First-principles data

| formula | space group | system | functional | remark | result | observed |
|---|---|---|---|---|---|---|
| MgNi2O4 | Imma, #74 | - | r2SCAN+U | - | density 4.91 g/cm^3; decomposition energy (negative if stable) -1 meV/atom | - |
| cubic boron arsenide | F-43m, #216 | (111) plane strained biaxially by +1.6% | MS2 | - | calculated Eg (direct) 3.695 eV | unstrained BAs (F-43m): smallest direct gap = 4.12 eV (298 K, ellipsometry) |
| ordered AlAs0.5Sb0.5 | R3m, #160 | (11-20) surface, slab thickness = 8.4 Å | WC | - | E_vac − E_VBM 4.99 eV | - |
| SrCaInN | Pmmn | - | r2SCAN+rVV10, for the best-conducting or the mean polarisation | above a zero of ε1 at 0.39 eV that is too damped to count | Epl of the lowest plasmon mode (best-conducting or average polarization) 10.73 eV | - |
| Ca2MgCd | Fm-3m | - | DFT (r2SCAN) | - | formation enthalpy -0.22 eV/atom | - |
| Li2SiTeO6 | C2, #5 | - | r2SCAN+rVV10 | - | formation enthalpy -2.10 eV/atom | - |
| Sb2PoTe2 | R-3m, #166 | - | r2SCAN+rVV10 | - | density 7.01 g/cm^3; decomposition energy (negative if stable) 19 meV/atom; cohesion energy 2.69 eV/atom | - |
| VRhP | Pnma, #62 | - | DFT-PBE | - | net magnetization 0.00 μB per atom | - |
| LiBaTe2 | P4/nmm, #129 | - | DFT-PBE | - | density 5.15 g/cm^3; decomposition energy (negative if stable) 34 meV/atom; cohesion energy 3.35 eV/atom; DOS(EF) 0.13 per eV per atom | - |
| AlBAs2 | P-4m2, #115 | under 4 GPa pressure | DFT-PBE | - | calculated Eg (direct) 0.660 eV | - |
| Al4As3P | P-43m | - | DFT-PBEsol | doubtful | relative permittivity εr (electronic contribution, averaged over directions) 9.215; static refractive index n(0) averaged over directions 3.036 | - |
| Ca2ScHfSb2 | P-4m2, #115 | - | DFT (r2SCAN) | the magnetic order is undecided | net magnetization 0.00 μB per atom | - |
| Na5Li3Nb8O24 | R3 | - | DFT (r2SCAN) | - | high-frequency dielectric constant ε∞ 4.76; min. optical phonon freq. (Γ point) 91 cm-1; highest zone-centre vibrational frequency including the LO shift 909 cm-1; average frequency ω_avg of the polar lattice vibrations 181 cm-1 | - |
| CsLiWO4 (cesium lithium tungstate) | P2/c, #13 | - | DFT (r2SCAN) | - | volume per atom 15.7 Å³ per atom | - |
| CuSi2N3 | Cmc2_1, #36 | - | DFT (r2SCAN) | - | formation enthalpy -0.86 eV/atom | - |
| Ir2Se3 (iridium(III) selenide) | R-3c, #167 | temperature: 300 | Boltzmann equation in PET-MAD, on a structure that the potential relaxed and DFT didn't | - | mean phonon thermal conductivity κph at room temperature from the Peierls-Boltzmann equation with a learned interatomic potential 18.11 W/mK; maximum directional lattice thermal conductivity κ_lat at room temperature (BTE with MLIP force constants) 18.49 W/mK; lattice contribution to the thermal conductivity at room temperature, minimized over direction (Boltzmann equation, ML interatomic potential) 17.92 W/mK; highest-to-lowest directional ratio of lattice thermal conductivity κl at room temperature obtained by solving the BTE with a machine learning potential (MLP) 1.03; MLIP-BTE average κ_lat at room temperature with no isotope scattering 18.57 W/mK; average phonon broadening relative to mode frequency at room temperature from the BTE with a machine-learning force field 0.3 % | - |
| chalcopyrite zinc germanium arsenide | I-42d, #122 | - | hybrid DFT (HSE06) | - | calculated smallest direct gap 1.12 eV | band gap = 1.15 eV (chalcopyrite, 300 K) |
| Au3Pb2P2 | R-3m, #166 | - | DFT (r2SCAN) | - | net magnetization 0.00 μB per atom | - |
| YPtGe | Cmc21 | - | DFT (r2SCAN) | - | net magnetization 0.00 μB per atom | - |
| MgV2O6 (magnesium metavanadate) | C2/m, #12 | (010) surface, slab thickness = 6.9 Å | DFT-PBEsol | - | conduction band minimum below the vacuum level 4.76 eV | - |
| ordered Si0.5Ge0.25Sn0.25 | Pmm2, #25 | (001) plane strained biaxially by +2.25% | GFN1-xTB (tight binding) | - | volume per atom 25.1 Å³ per atom | - |
| Cs2Au2Cl5 | P-1, #2 | - | rev-vdW-DF2 | - | net magnetization 0.00 μB per atom | - |
| RbBiS2 | R-3m | - | hybrid DFT (HSE06) | - | calculated band gap Eg 1.99 eV | band gap = 1.36 eV (300 K, thermal gap) |
| NiTiF6 | R-3, #148 | - | DFT (r2SCAN) | - | net magnetization 0.00 μB per atom | - |